Simulation summary

With DFT (r2SCAN), we obtain for the La-Ni-Ga compound La3Ni3Ga (Cmcm, #63) an area of the smallest interface cell matching the GaN(0001) substrate to within 2% of 228 Å² and an in-plane strain for the best simple epitaxial match to (0001)-oriented GaN of 23.7 %.

With r2SCAN+rVV10, we obtain for an Ag(100)/Cu3NbSe4(100) stack a shortest film–substrate distance of 2.59 Å.

With a Pourbaix diagram (r2SCAN, with tabulated energies of ions and oxides), we obtain for the calcium scandium oxide Ca3Sc4O8 (R-3m, #166) (pH: 7) a Gibbs free energy relative to the stable Pourbaix phases at 0 V and pH 7 of 0.62 eV atom⁻¹, a dissolved plus gaseous atom fraction on an O- and H-free basis (pH = 7, E = 0 V) of 43 % and a volume of oxygen-bearing solid decomposition products relative to the original volume at 0 V and pH 7 of 0.6.

Calculations on an Al_i center in molybdenum zinc nitride Mo3Zn3N (Fd-3m, #227) with DFT (r2SCAN) (remark: with one Zn atom pushed out of its site, with the framework broken) yield an Eb of one added Al atom of -3.79 eV.